DFT results

Calculations on a N dopant on an O site in rhombohedral KScO2 (space group R-3m) (under the most favorable growth conditions for the defect) with r2SCAN with HSE06 band edges yield a formation energy in the +3 charge state with the Fermi level at the valence band maximum of -0.42 eV, a formation energy in the +2 charge state with the Fermi level at the valence band maximum of 0.00 eV, a formation energy in the +1 charge state with the Fermi level at the valence band maximum of 1.01 eV, a formation energy in the 0 charge state with the Fermi level at the valence band maximum of 2.33 eV and a formation energy in the -1 charge state with the Fermi level at the valence band maximum of 4.49 eV.
With r2SCAN+rVV10, we obtain for monoclinic ordered Sb2Te1.5Se1.5 (space group P2_1/m) a net spin moment of 0.0 μB/atom.
With r2SCAN, we obtain for tetragonal HfZrPd (space group P4/mmm) an optical reflectivity R at 450 nm of 55 %, an optical reflectivity R at 550 nm of 61 %, an optical reflectivity R at 633 nm of 62 % and an optical reflectivity R at 650 nm of 61 %.
With PET-OMat-S (machine-learned potential), we obtain for cubic LiVCoAl (space group F-43m) (ε_biax = -2.4% in the (001) plane) a wavenumber of the lowest-lying optical phonon at the Brillouin zone centre (negative if imaginary) of 233.1 cm^-1.
Calculations on orthorhombic LaRhBi (space group Pnma) with r2SCAN yield an electronic density of states at the Fermi level N(EF) of 0.89 per eV per atom.
Calculations on tetragonal indium (space group I4/mmm) with r2SCAN yield a computed band gap Eg of 0.0 eV. In the lab, In (I4/mmm) shows a band gap of 0 eV (a metal, no gap).
With r2SCAN, we obtain for monoclinic TlCu3S2 (space group C2/m) a ΔEf of -0.3 eV/atom. Experimentally, it has a formation enthalpy of -145.8 kJ/mol (298 K, EMF).
With PBEsol, we obtain for orthorhombic Ga4S4TeSe (space group Imm2) a cell volume per atom of 25 Å³ per atom.
With r2SCAN, we obtain for tetragonal Sr2Rh6As5 (space group I4/mmm) an electronic density of states at the Fermi level N(EF) of 0.44 per eV per atom.
Calculations on tetragonal ordered IrIn0.2Ga0.8 (space group P4/mmm) with r2SCAN yield a λ at the reflectance dip of 450 nm and a reflectance at the dip minimum of 41 %.
With r2SCAN+rVV10 shifted to the HSE06 gap, we obtain for rhombohedral ordered Hf0.75Zr0.25S2 (space group R-3m) a computed E_onset − Eg of 1.02 eV, a direct absorption onset at α = 10 μm⁻¹ of 2.82 eV, an α_dir(589 nm) of 0.21 per μm and an ideal solar cell efficiency for a 0.5 μm thick absorber with direct absorption only of 9.8 %.
With rVV10, we obtain for triclinic C10H8Br2F2Sb2Pt (space group P-1) a cell volume per atom of 14 Å³ per atom.
With r2SCAN, we obtain for an Y dopant on a Hf site complexed with a Ti dopant on a Hf site in orthorhombic hafnium oxide (space group Pca2_1) an ε(0/-) − Ev of 0.11 eV, an ε(-/2-) − Ev of 3.52 eV and an ε(2-/3-) − Ev of 4.57 eV.
Calculations on AgVBr4 (space group C2/c) with r2SCAN+U+rVV10 yield an electron effective mass at 8° from the a axis of 3.1 m0, an electron effective mass me* along the b direction of 8.1 m0 and a me* at 8° from the ab-plane normal of 9.6 m0.
Calculations on PbFBr (space group Cmcm) (started as P21/m) with HSE06 (remark: doubtful: it includes the strain energy of another functional's geometry) yield a total energy with respect to the Cmcm structure of 0.04 meV/atom.
With HSE06, we obtain for Tl3CuZn2F9 (space group C2/m) a maximum magnitude of the atomic-sphere moment μ(Cu) of 0.83 μ_B.
With HSE06, we obtain for monoclinic ScGaO3 (space group C2/m) a ΔEf of -2.9 eV/atom.
Calculations on Zr on Sc's site in SrCuScS3 (space group Cmcm) with r2SCAN with HSE06 band edges (remark: further charges may be stable) yield an emission linewidth at 300 K for hole capture by the 0 charge state of 0.32 eV.
Calculations on hexagonal FrLuTe2 (space group P6_3/mmc) with HISS yield a computed band gap Eg of 2.3 eV.
With HSE06, we obtain for Ba3Te2S (space group P-3m1) a computed band gap Eg of 2.3 eV.
Calculations on the neutral Ar interstitial in tetragonal LaRhGa6 (space group P4/mmm) (32-atom supercell, referenced to the pure elements) with r2SCAN+SOC (remark: doubtful: it includes the strain energy of another functional's geometry) yield a defect formation enthalpy ΔHf of 6.0 eV.
With r2SCAN, we obtain for orthorhombic Sc3Co2Si3 (space group Cmcm) a Sc 3d orbital occupancy per atom of 1.9, a DOS-weighted average of E − EF over occupied Sc 3d states of -2.11 eV, a Co 3d orbital occupancy per atom of 8.0, a DOS-weighted average of E − EF over occupied Co 3d states of -2.05 eV, a Si 3p orbital occupancy per atom of 3.2 and a DOS-weighted average of E − EF over occupied Si 3p states of -3.18 eV.
With r2SCAN+rVV10, we obtain for monoclinic In2PaBr6 (space group P2_1/c) a phonon free energy at 50 K of 12 meV/atom, a phonon free energy at 100 K of 0.0 meV/atom, a phonon free energy at 200 K of -39 meV/atom, a phonon free energy at 298 K of -89 meV/atom, a phonon free energy at 600 K of -289 meV/atom and a phonon free energy at 1000 K of -615 meV/atom.
With r2SCAN, we obtain for monoclinic BaMg11Zn (space group C2/m) a single-crystal elastic constant C11 of 76.7 GPa, a single-crystal elastic constant C12 of 15.0 GPa, a single-crystal elastic constant C13 of 15.7 GPa, a single-crystal elastic constant C22 of 70.8 GPa, a single-crystal elastic constant C23 of 24.0 GPa and a single-crystal elastic constant C33 of 66.7 GPa.
With r2SCAN, we obtain for monoclinic Na2Zn3F8 (space group C2/m) an average net Bader charge per Na atom of 0.91 e, an average net Bader charge per Zn atom of 1.50 e and an average net Bader charge per F atom of -0.79 e.
Calculations on Ba2CeMnO5 (space group Cmc21) with r2SCAN+U yield a bulk modulus of 91 GPa.
With r2SCAN+U, we obtain for monoclinic MnScF5 (space group C2/c) a cell volume per atom of 14 Å³ per atom.
Calculations on orthorhombic TiCr2NbO8 (space group C222) with MS2 yield a density of states within about 0.4 eV of the Fermi energy of 0.158 states/eV per atom, a spin polarisation near the Fermi level of 99.99 % and a max. atomic spin moment ms of 2.411 μ_B.
With PBEsol, we obtain for rhombohedral IrPt (space group R-3m) (same cell size and shape as IrRh) a density of states within about 0.2 eV of the Fermi energy of 1.240 states/eV per atom, a ⟨vF⟩ of 5.170 10⁵ m/s, a ħω_p (directional average) of 8.917 eV, an intraband plasma energy for polarisation parallel to the basal plane of 8.732 eV, a free-carrier plasma energy in the c direction of 9.276 eV and a ρ × λ (directional average) of 4.040 10⁻¹⁶ Ω m².
Calculations on SnO2 (space group Pnma) with HSE06 yield a computed band gap Eg of 3.2 eV. When SnO2 (phase not stated) is measured, the band gap is 3.6 eV (macroscopic bulk).
With HSE06, we obtain for rhombohedral Ba4SnIr2O12 (space group R-3m) a computed band gap Eg of 2.1 eV.
With r2SCAN with HSE06 band edges, we obtain for a Cl dopant on an O site in orthorhombic scandium tantalate (space group Pnc2) (4c site at fractional coordinates (0.19, 0.21, 0.29), growth optimized for forming this defect) (remark: further charges may be stable) a formation energy in the +1 charge state with the Fermi level at the valence band maximum of -2.02 eV and a formation energy in the 0 charge state with the Fermi level at the valence band maximum of 2.58 eV.